We ran r²SCAN+D3(BJ) on Pd3TeS3Se2 (P3m1) and found that its formation energy from the elements is -0.31 eV atom⁻¹.

When LaCuAl4Ge2 (R-3m) is calculated with DFT-r2SCAN, the NN Cu–Al separation is 2.45 Å, the NN Al–Ge separation is 2.57 Å and the NN La–Ge separation is 3.08 Å.

We ran PET-OMat-S (machine-learned potential) on HfNiC₂ (P4/nmm, No. 129) and found that its average volume per atom is 10.1 A^3/atom.

When Sc₂IrZn (P4/mmm, No. 123) is calculated with DFT-r2SCAN, the formation energy from the elements is -0.78 eV atom⁻¹.

We ran DFT-r2SCAN on the BaZn(110) surface (Pm3̄m, No. 221) (16.9 Å thick film) and found that its near-Fermi-level density of states (DOS, window half-width ≈ 0.2 eV) is 0.883 states/eV per atom.

When a-Ta₀.₃₉Ti₀.₃₃Zr₀.₂₈O₂.₂ is calculated with r²SCAN+rVV10 (remark: a learned potential made the glass), the density is 6.163 g/cm3, the E-modulus is 113.854 GPa, the mean cationic coordination number ⟨CN⟩ is 5.941, the mean bond distance is 2.016 Å and the formation energy is -3.278 eV atom⁻¹.

When InAlNbSe5 (P1) is calculated with r²SCAN+rVV10, the average volume per atom is 24.9 A^3/atom.

When iridium-193 Mössbauer spectra of Mg₂RuIrSn₄ (Amm2, No. 38) is calculated with DFT-r2SCAN, the isomer shift (IS) at the Ir site relative to Ir metal is -0.22 mm/s.

We ran r²SCAN and r²SCAN+rVV10 on TeS₂ (C2, No. 5) and found that its highest longitudinal-optic (LO) polar mode frequency is 413 cm^-1.

We ran DFT-r2SCAN on BaNb₄O₅F (P4/mmm, No. 123) and found that its shear modulus G is 106 GPa, its E-modulus is 266 GPa, its Poisson's ratio σ is 0.25, its density is 6.89 g/cm3, its inverse volume compressibility is 176 GPa and its universal elastic anisotropy index is 0.45.

We ran r²SCAN+rVV10 on Rb₄Pu₃HfTe₈ (R3̄m, No. 166) and found that its average volume per atom is 37.3 A^3/atom.

When PtNiGeSi (Pmm2, No. 25) (at a pressure of 2.5 GPa) is calculated with HSEsol, the average volume per atom is 13.2 A^3/atom.

When amorphous Si55H37N8 at 1.890 g/cm³ is calculated with r²SCAN+rVV10 (remark: a learned potential made the glass), the Cahill-Pohl lower limit to the thermal conductivity at 300 K is 1.0 W/mK, the Cahill minimum lattice thermal conductivity κ_min at high temperature is 1.2 W/mK, the longitudinal sound velocity v_l is 6.15 km s⁻¹ and the transverse sound velocity is 3.53 km s⁻¹.

We ran DFT-r2SCAN on YScRh (P2₁/m, No. 11) and found that its average volume per atom is 22.6 A^3/atom.

We ran r²SCAN+rVV10 on SnSe (I4mm, No. 107) and found that its ∂E_g/∂p is -142 meV/GPa, its computed derivative of the band gap with respect to ln V is 6.13 eV, its computed rate of change of the minimum vertical gap with the natural logarithm of volume is 6.35 eV and its inverse volume compressibility is 43.3 GPa. As measured, SnSe (alpha-SnSe, GeS type, orthorhombic Pnma) has a bulk modulus of 31.1 GPa (synchrotron powder XRD in DAC).

We ran r²SCAN+U on KCu5V3O13 (P-1) and found that its distance to the convex hull is 3 meV atom⁻¹ and its density is 4.50 g/cm3.